Simulation summary

When an ultrathin sheet of W2MoS4Se2 is calculated with PBEsol, the hole effective mass (harmonic mean over directions) is 0.497 m_0.
When Rb2GeBr6 [P63mc] is calculated with HSE06, the theoretical band-gap energy is 1.99 eV.
When rubidium sodium yttrium oxide (Rb4NaYO4) [I222] is calculated with r²SCAN, the theoretical band-gap energy is 2.89 eV.
We ran PBE on InGaNAs [R3m] (ε_biax = -1.2% in the (0001) plane) and found that its volume per atom is 19.5 Å3/atom.
We ran the Bethe-Salpeter equation (on r2SCAN's bands) on CsLiTeO3 [R3m] and found that its BSE binding energy of the lowest singlet exciton is 1.387 eV, its energy separation from S_1 to the first bright excitonic state is 0.000 meV, its first bright exciton's total oscillator strength is 1.09 per nm³ and its exciton singlet–triplet splitting is 766.4 meV.
When ZrNiGa [P-62m] is calculated with r²SCAN, the degree of current spin polarization (negative when minority-spin dominated) is 0.0 %.
We ran PET-OMAD-S (machine-learned potential) on intermetallic AuIn2Sn2 [Fmm2] (remark: doubtful) and found that its lowest ω_opt(Γ) (< 0 if imaginary) is 26.25 cm⁻¹.
When tantalum molybdenum nitride (TaMoN2) [Imm2] is calculated with SevenNet-0 (machine-learned potential), the bulk modulus B_0 is 319 GPa.
We ran r2SCAN+rVV10 on potassium ytterbium silicide (K2Yb5Si12) [P-4m2] and found that its ρ is 5.47 g/cm³, its formation energy with respect to competing phases is 32 meV atom⁻¹, its cohesive energy per atom is 4.19 eV atom⁻¹ and its DOS at E_F is 0.33 per eV per atom.
We ran PBEsol on potassium beryllium phosphide (K4BeP2) [R-3m] and found that its bulk modulus B_0 is 19 GPa.
We ran PBEsol+DMFT at 600 K, paramagnetic on CaFeO3 (calcium ferrate(IV)) [P-1] (double counting: following, kelvin: 600) and found that its theoretical energy gap of the paramagnetic state from dynamical mean-field theory is 1.0 eV, its largest long-lived local moment along one axis in paramagnetic DMFT is 3.8 Bohr magnetons and its maximum instantaneous local moment along a single axis (DMFT) is 3.97 Bohr magnetons.
We ran r2SCAN+rVV10 on BaSiH6 [R-3m] and found that its ΔE_f is -0.32 eV atom⁻¹.
When intermetallic Sc2RuPd [Fm-3m] is calculated with PBEsol, the ΔE_f is -0.76 eV atom⁻¹.
We ran PBE on Rb5GaSe4 [Cmc21] (no spin) and found that its ΔE_f is -1.06 eV atom⁻¹.
We ran r²SCAN on Ga3P4H3 [R3m] and found that its ΔE_f is -0.26 eV atom⁻¹.
We ran r²SCAN on LuBi(BO3)2 [P21] and found that its volume per atom is 11.9 Å3/atom.
When FeAlO3(OH) [C2/m] is calculated with r2SCAN+rVV10, the magnetization M is 0.00 Bohr magnetons per atom.
We ran PBE on intermetallic ScRu2Be3 [P6/mmm] and found that its ρ is 5.93 g/cm³, its cohesive energy per atom is 5.11 eV atom⁻¹ and its DOS at E_F is 0.62 per eV per atom.
When MgMnOS [Cm] (+3.6% uniaxial deformation along [100]) is calculated with PBE, the highest spin magnetic moment among all atomic sites is 4.123 Bohr magnetons, the ΔE vs. the undeformed cell is 4.960 meV atom⁻¹ and the uniaxial normal stress (compression negative) is 3.148 GPa.
We ran PBE on zinc-blende GaSb [F-43m] (+2% biaxial strain in the (001) plane) (remark: without LO-TO splitting) and found that its highest phonon wavenumber at q = 0 (without LO–TO splitting) is 212 cm⁻¹. When GaSb (F-43m) is measured, the highest zone-centre phonon is 226 cm⁻¹ (by Raman scattering, on a bulk sample).
When CoO2 [I4/m] is calculated with r²SCAN, the ρ is 4.86 g/cm³, the formation energy with respect to competing phases is 32 meV atom⁻¹ and the cohesive energy per atom is 4.56 eV atom⁻¹.
We ran PBEsol on intermetallic MnFePd6 [P4/mmm] ((001) in-plane biaxial strain of +1.5%, no out-of-plane cell relaxation) (remark: doubtful) and found that its ΔE vs. the undeformed cell is 7.805 meV atom⁻¹.
We ran r²SCAN on intermetallic Nb2Pt3Sn3 [Imm2] and found that its magnetization M is 0.00 Bohr magnetons per atom.
When yttrium platinum beryllium carbide (YPt2Be2C) [I4/mmm] is calculated with r²SCAN, the bulk resistivity at room temperature is 8.4 micro-ohm cm.
We ran PBEsol on GeBiInTe4 [I-4m2] (P = 2 GPa) (remark: doubtful) and found that its mean density of states in a window of roughly ±0.2 eV centred on E_F is 0.287 states/eV per atom.
We ran HSE06@PBE on gallium aluminum nitride (Ga2AlN3) [I-4m2] (using the In2AlN3 cell parameters) and found that its theoretical band-gap energy is 2.08 eV. In experiments on Ga2AlN3 (alloy, P63mc), the band gap is 4.09 eV (film, photoluminescence peak).
When RuAgCu2 [I-4m2] is calculated with PBEsol, the theoretical band-gap energy is 0.00 eV.
We ran PBEsol on Mg2Ni3Si Laves phase and found that its mean linear thermal expansion coefficient at room temperature (full QHA, PBEsol) is 12.5 10⁻⁶/K and its degree of compensation of positive thermal expansion by NTE modes at room temperature, calculated with PBEsol is 0.0 %.
When RuRh2B3 [P63/mmc] is calculated with r²SCAN, the ρ is 9.26 g/cm³, the formation energy with respect to competing phases is 40 meV atom⁻¹, the cohesive energy per atom is 6.33 eV atom⁻¹ and the DOS at E_F is 0.29 per eV per atom.
We ran DD-r2SCANH with spin-orbit coupling on SrHfS3 (strontium hafnium sulfide) [Pnma] and found that its theoretical band-gap energy is 1.78 eV.
We ran PBEsol on K2Li2TeS [Imma] (remark: doubtful) and found that its hole effective mass (harmonic mean over directions) is 1.021 m_0.
When strontium cobalt nitride (Sr2CoN2) [I4/mmm] is calculated with r²SCAN, the ρ is 4.69 g/cm³ and the cohesive energy per atom is 4.26 eV atom⁻¹.